Crystal & Symmetry & System & Theory & Remark & Result & measured \\
\hline
intermetallic Y2PdZn & P4/mmm & - & r2SCAN-L & - & density of states within about 0.2 eV of the Fermi level 0.635 states/eV per atom; mean Fermi velocity 4.500 10⁵ m/s & - \\
Ti2Nb2CN3 & P4mm & - & DFT (PBEsol) & - & density of states within about 0.2 eV of the Fermi level 0.407 states/eV per atom; shear modulus (Hill average) 192.4 GPa; Young's modulus (Hill average) 478.6 GPa; elastic constant C11 556.5 GPa; elastic constant C12 247.2 GPa; elastic constant C13 123.1 GPa & - \\
Ti2WNi & Fm-3m & - & DFT (r2SCAN) & - & density of states within about 0.2 eV of the Fermi level 0.442 states/eV per atom; mean Fermi velocity 3.217 10⁵ m/s & - \\
intermetallic Mg4Au5Al & P4/mmm & - & r2SCAN+D3(BJ)-ATM & - & density of states within about 0.2 eV of the Fermi level 0.234 states/eV per atom & - \\
VTi3Si2Ge2 & Pm & - & hybrid DFT (HSE06) & - & density of states within about 0.2 eV of the Fermi level 0.412 states/eV per atom & - \\
PtPd3 & Pmm2 & - & DFT (r2SCAN) & - & density of states within about 0.2 eV of the Fermi level 2.036 states/eV per atom; mean Fermi velocity 2.319 10⁵ m/s; Drude plasma energy (mean over directions) 5.851 eV; resistivity times mean free path, ρλ (mean over directions) 5.162 10⁻¹⁶ Ω m² & - \\
Co2ZnSi & - & (110) film, about 11 Å thick (on the ordered crystal's own axes) & DFT (r2SCAN) & - & density of states within about 0.2 eV of the Fermi level 0.676 states/eV per atom & - \\
Pb2FeTaO6 & Pmm2 & +2% uniaxial strain along [001] & DFT (PBEsol) & not the ground state & density of states within about 0.2 eV of the Fermi level 0.298 states/eV per atom; spin polarisation near the Fermi level -50.27 %; largest spin moment on one atom 3.421 μB; energy relative to the unstrained cell 2.147 meV/atom; uniaxial stress, positive in tension 2.644 GPa & unstrained Pb2FeTaO6 (alloy, R3m): ordered moment 3.08 μB (for Fe, 10 K, neutron powder diffraction) \\
Ge2SiC & Pmm2 & +3% (001) biaxial strain & r2SCAN+D3(BJ)-ATM & - & density of states within about 0.2 eV of the Fermi level 0.194 states/eV per atom; mean Fermi velocity 9.176 10⁵ m/s & - \\
Y2AsP & P4/mmm & - & sX-LDA & - & density of states within about 0.2 eV of the Fermi level 0.067 states/eV per atom & - \\
HfTa2NbC3 & R3m & - & DFT (r2SCAN) & - & density of states within about 0.2 eV of the Fermi level 0.649 states/eV per atom & - \\
intermetallic TaIrRhZn & I-4m2 & - & OFR2 & - & density of states within about 0.2 eV of the Fermi level 0.293 states/eV per atom; mean Fermi velocity 7.087 10⁵ m/s & - \\
KAsNb2O6 & Amm2 & pressurized to 6 GPa & WC & - & density of states within about 0.2 eV of the Fermi level 0.405 states/eV per atom & - \\
TaTi2InB & P4/mmm & - & r2SCAN+SOC & - & density of states within about 0.2 eV of the Fermi level 0.645 states/eV per atom & - \\
Ni5Cu & P-6m2 & -0.75% biaxial strain in the (0001) plane & DFT (r2SCAN) & - & density of states within about 0.2 eV of the Fermi level 1.225 states/eV per atom; spin polarisation near the Fermi level -76.14 %; largest spin moment on one atom 0.769 μB; orbital moment of the most magnetic element 0.052 μB; energy relative to the unstrained cell 1.753 meV/atom; mean in-plane stress, positive in tension -3.345 GPa & - \\
intermetallic PdGa2 & Fm-3m & - & LAK & - & density of states within about 0.2 eV of the Fermi level 0.369 states/eV per atom; mean Fermi velocity 11.29 10⁵ m/s & - \\
ScPtPd2 & P4/mmm & at 10 GPa & DFT (r2SCAN) & - & density of states within about 0.2 eV of the Fermi level 0.652 states/eV per atom; mean Fermi velocity 4.014 10⁵ m/s & - \\
magnesium nickel nitride MgNiN & P4/mmm & (1 1 0) surface, slab thickness = 13.2 Å & hybrid DFT (HSE06) & - & density of states within about 0.2 eV of the Fermi level 0.170 states/eV per atom; spin polarisation near the Fermi level -92.97 % & - \\
zirconium platinum antimonide Zr6PtSb2 & P-62m & +3.6% (11-20) biaxial strain & rev-vdW-DF2 & - & density of states within about 0.2 eV of the Fermi level 0.814 states/eV per atom; energy relative to the unstrained cell 31.48 meV/atom; mean in-plane stress, positive in tension 6.125 GPa & - \\
WRu2Zn & Fm-3m & - & r2SCAN-L & - & density of states within about 0.2 eV of the Fermi level 0.138 states/eV per atom & - \\
VPdAu & Pmmm & - & OFR2 & - & density of states within about 0.2 eV of the Fermi level 0.740 states/eV per atom & - \\
intermetallic La2Au & P-3m1 & same cell size and shape as La2Ir & SOGGA & - & density of states within about 0.2 eV of the Fermi level 1.571 states/eV per atom; Drude plasma energy (mean over directions) 3.201 eV; Drude plasma energy (along c) 3.180 eV; resistivity times mean free path, ρλ (in the basal plane) 15.05 10⁻¹⁶ Ω m²; resistivity times mean free path, ρλ (along c) 14.80 10⁻¹⁶ Ω m² & - \\
intermetallic VRh2Ga & I4/mmm & - & PBEsol+SOC & - & density of states within about 0.2 eV of the Fermi level 0.900 states/eV per atom; largest spin moment on one atom 0.357 μB; largest orbital moment on one atom, in size 0.011 μB & - \\
manganese nickel palladium selenide MnNiPdSe6 & P312 & - & rev-vdW-DF2 & not the ground state & density of states within about 0.2 eV of the Fermi level 0.452 states/eV per atom; spin polarisation near the Fermi level -7.34 %; largest spin moment on one atom 2.747 μB & - \\
eta-AuSn4 & Ccce & uniaxial strain ∥ [100]: -3% & r2SCAN+rVV10 & - & density of states within about 0.2 eV of the Fermi level 0.396 states/eV per atom & - \\
intermetallic Pd5Mg & C2/m & - & DFT (PBEsol) & - & density of states within about 0.2 eV of the Fermi level 1.227 states/eV per atom & - \\
Y2Ru2GeSi & P4mm & pressurized to 4 GPa & HSEsol & - & density of states within about 0.2 eV of the Fermi level 0.493 states/eV per atom & - \\
manganese bismuth oxide MnBiO3 & Pm-3m & - & DFT (PBEsol) & - & density of states within about 0.2 eV of the Fermi level 0.306 states/eV per atom; spin polarisation near the Fermi level -30.25 %; largest spin moment on one atom 3.131 μB & MnBiO3 (monoclinic perovskite, C2): ordered moment 3.2 μB (for Mn, 20 K, neutron powder diffraction) \\
MoCo3 & I4/mmm & on the lattice of MoPt3 & LDA+SOC & - & density of states within about 0.2 eV of the Fermi level 1.500 states/eV per atom; largest spin moment on one atom 1.204 μB; largest orbital moment on one atom, in size 0.084 μB & - \\
SrAs3 & C2/m & - & r2SCAN+rVV10+SOC & - & density of states within about 0.2 eV of the Fermi level 0.059 states/eV per atom & - \\
intermetallic Ni2In & Fd-3m & - & PBEsol+SOC & - & density of states within about 0.2 eV of the Fermi level 1.299 states/eV per atom & - \\
erbium rhodium platinum boride ErRh2PtB & P4/mmm & - & DFT (PBEsol) & - & density of states within about 0.2 eV of the Fermi level 1.468 states/eV per atom; spin polarisation near the Fermi level -86.93 %; largest spin moment on one atom 2.722 μB & - \\